Calculated properties

compound	symmetry	case	theory	remark	result	lab value
Pt12Cu3Al	P4/mmm, no. 123	-	r2SCAN	-	energy width ΔE of the hyperbolic window 0.00 eV; mean imaginary part of the interband dielectric function from 800 to 2500 nm 63	-
ullmannite-type BiIrTe	-	-	r2SCAN	-	B/G 1.61; P-wave velocity VP 4.21 km s⁻¹; shear-wave speed cs 2.45 km s⁻¹; average acoustic velocity 2.72 km s⁻¹; Debye temperature 282 K; theoretical minimum κL 0.62 W m-1 K-1	-
MgBe2ZnSe3S	Cm, no. 8	-	r2SCAN	-	mh* (harmonic average over directions) 0.447 m_0; max. Γ phonon freq. (computed cell) 520.2 1/cm; ΔE_mix vs. P-42m MgBe2ZnSe4 and P-42m MgBe2ZnS4 7.686 meV per atom	-
zircon-type YAsO4	I41/amd	-	r2SCAN+rVV10	-	largest longitudinal-mode acousto-optic figure of merit 1.13 10⁻¹⁵ s³/kg; maximum n⁷p²/(ρv) for Brillouin scattering 72.0 10⁻⁹ m² s/kg; pressure coefficient of the mean refractive index 0.98 10⁻³ per GPa; maximum stress-optic constant C 12.43 per TPa	-
Ir2CoAl4	R-3m, no. 166	neutral iridium-on-aluminum antisite defect (IrAl) (13-fold site), simulation box of 28 atoms	PBEsol	-	N(E) within ~0.4 eV of EF 0.594 states/eV per atom	-
SrAg2PbBr6	R-3	-	r2SCAN shifted to the HSE06 gap with spin–orbit coupling	-	n(0) 2.04; clamped-ion dielectric permittivity ε(∞) 4.17; index of refraction at 589 nm 2.14; long-wavelength birefringence 0.042; optical anisotropy Δn (589 nm) 0.050; Abbe number 14	-
Ba2SrPbSe4	P2/m	+2.25% biaxial strain in the (001) plane	r2SCAN	-	wavenumber of the lowest-lying optical phonon at the Brillouin zone centre (negative if imaginary) 18.40 1/cm; direction-averaged optical dielectric constant 5.955; static refractive index n(0) averaged over directions 2.440	-
HfCuSiAs	P4/nmm, no. 129	(100) face, 3.6 Å thick	r2SCAN	-	N(E) within ~0.2 eV of EF 0.338 states/eV per atom	-
CaTiSiO5	C2/c	electrons	HSE06 with spin–orbit coupling	-	300 K Seebeck coefficient when doped to 1e+18 carriers per cubic centimeter -642 μV K⁻¹; 300 K Seebeck coefficient when doped to 1e+19 carriers per cubic centimeter -445 μV K⁻¹; 300 K Seebeck coefficient when doped to 1e+20 carriers per cubic centimeter -257 μV K⁻¹; 300 K Seebeck coefficient when doped to 1e+21 carriers per cubic centimeter -121 μV K⁻¹	-
TaNb4Ru5	P4/m	(110) surface, 10.1 Å film	HISS	-	computed bandgap energy 0.00 eV	-
AgFeCl3	C2/m, no. 12	-	r2SCAN+U+rVV10	-	E above hull 20 meV per atom; calculated density 4.27 g/cm³	-
BaPdScTe3	P2_1/m, no. 11	-	r2SCAN+rVV10	-	zz component of the Ba electric-field-gradient tensor in its principal axis system 3.37 ×10²¹ V/m²; quadrupole asymmetry parameter for barium 0.60; modulus of the barium nuclear quadrupole coupling e²Qq/h 19.2 MHz; highest Ba NQR frequency 10.2 MHz; zz component of the Pd electric-field-gradient tensor in its principal axis system 7.66 ×10²¹ V/m²; quadrupole asymmetry parameter for palladium 0.90	-
SrU2S5	P2_1/c, no. 14	-	r2SCAN shifted to the HSE06 gap	-	computed excess of the optical onset over the energy gap 0.00 eV; E_onset (direct absorption, α = 10/μm) 1.68 eV; α_dir(589 nm) 15 per μm; ideal solar conversion efficiency of a 0.5 micron thick PV cell without phonon-assisted absorption 29.5 %	-
Rh2TeO6	P4_2/mnm, no. 136	(110) face, terminated by 3 O, with Rh4Te2O6 beneath	r2SCAN	-	E_surf 1.03 J/m^2	-
La2Pd3	Cmce, no. 64	-	r2SCAN	-	zz component of the La electric-field-gradient tensor in its principal axis system -5.11 ×10²¹ V/m²; quadrupole asymmetry parameter for lanthanum 0.79; modulus of the lanthanum nuclear quadrupole coupling e²Qq/h 25.4 MHz; highest La NQR frequency 5.09 MHz	-
AcON	C2/m, no. 12	-	r2SCAN	-	E above hull 0.0 meV per atom; atomization energy per atom 6.06 eV/atom; calculated density 8.16 g/cm³; formation energy with SOC -2.341 eV/atom	-
CdMnSnO4	P4_122, no. 91	-	r2SCAN+U	-	E_f -1.82 eV/atom	-
MgCdSi2P4	I-4, no. 82	silicon-on-magnesium antisite defect (SiMg)	HSE06	-	(2+/+) level relative to the valence band maximum 1.31 eV; (2+/+) level's depth below the conduction band minimum 0.81 eV; (+/0) level relative to the valence band maximum 1.62 eV; (+/0) level's depth below the conduction band minimum 0.49 eV	-
AgMgP2O7	C2	at 600 K	r2SCAN	-	heat-carrier mean free path (median) 5.5 nm; median phonon group velocity (heat-carrying modes) 3.2 km s⁻¹; median τ of heat-carrying phonons 1.7 ps	-
LaLuNi2Si4	Amm2, no. 38	-	r2SCAN	-	optical reflectivity R at 450 nm 46 %; optical reflectivity R at 550 nm 48 %; optical reflectivity R at 633 nm 50 %; optical reflectivity R at 650 nm 50 %	-
Mn3CoNi12	P4/mmm, no. 123	-	r2SCAN	-	E_f -0.15 eV/atom	-
ZrW2O8	C2/m, no. 12	-	r2SCAN+rVV10	-	cell volume per atom 14.3 Å^3/atom	ZrW2O8 (P213): volume 17.44 Å³/atom (diffraction)
Ca13Pt2	P-1, no. 2	-	r2SCAN	-	mean Bader effective charge QB of Ca 0.59 e; mean Bader effective charge QB of Pt -3.52 e	-
F-43m AlAs(110) on Fd-3m ZnGa2O4(110)	-	-	r2SCAN+rVV10	-	work of separation 1.59 J/m^2; minimum interfacial distance 1.80 Å; interface dipole Δ 0.0787 eV	-
hexagonal AuSn(10-10) on top of rhombohedral MoS2(0001)	-	-	r2SCAN+rVV10	this method failed a lab check: work of separation	work of separation 0.40 J/m^2	-
Pd3ZnSb	P21/m	-	r2SCAN	-	number of electrons in occupied 5p states per Sb atom 3.4; mean energy of the filled antimony 5p states measured from the Fermi level -4.49 eV	-
BaAgZnF6	C2	-	r2SCAN	has imaginary modes	most negative phonon frequency -41 1/cm; ω_max 463 1/cm; highest longitudinal-optic mode frequency at the Brillouin zone centre 462 1/cm	-
ScClI2	C2/m	-	HSE06+BSE	-	binding energy Eb of the lowest-energy direct exciton 0.837 eV; lowest bright exciton energy 2.438 eV	-
MnAl4P4Se	R3m, no. 160	-	HSE06	-	magnetic moment per atom 0.00 Bohr magnetons per atom	-
Ga4As2BiP	I-4, no. 82	+1.6% biaxial strain parallel to (110)	HSE06	-	computed bandgap energy 0.41 eV	-
Ti2FeRh5B2	P4/mbm, no. 127	-	r2SCAN	-	calculated density 9.11 g/cm³	-
Sr3LaAg4	R-3m, no. 166	-	PET-OMAD-S (machine-learned potential)	without LO-TO splitting	top zone-centre optical mode 124 1/cm	-